Compound  Space group  System  Theory  Remark  Resistivity from phonons at 300 K (in the basal plane) [μΩ cm]  Resistivity from phonons at 300 K (along c) [μΩ cm]  Electron-phonon coupling constant λ  Electrons' mean free path at 300 K [nm]  expt.
L12 HfRh3  -  ε_biax = -3.6% in the (001) plane, all other strains zero  GGA-PBEsol  -  7.936  8.576  0.304  10.15  -
B2 MgLa  -  -2% uniaxial strain parallel to [001]  r2SCAN meta-GGA  -  58.45  62.76  0.644  2.893  -
Ru2Ir  #164  -  GGA-PBEsol  -  7.153  10.71  0.579  6.079  -
NiAs-type lanthanum monoiodide  -  -  GGA-PBEsol  -  20.31  60.29  0.217  10.90  -
D022 niobium trialuminide  -  P = 10 GPa  r2SCAN meta-GGA  doubtful  16.42  15.12  0.048  64.48  -
CaNi2P2  I4/mmm  on the lattice of YNi2P2  GGA-PBEsol  -  16.10  7.773  0.241  11.26  -
gamma-CuTi-type TiAg  -  ε_biax = +3% in the (001) plane, all other strains zero  GGA-PBEsol  -  9.474  16.79  0.149  18.71  -
B2 ruthenium aluminide  -  (001) in-plane biaxial strain of -2%  GGA-PBEsol  -  6.365  6.350  0.360  9.247  unstrained RuAl (Pm-3m): resistivity = 14.3 μΩ cm (polycrystal, 300 K, van der Pauw)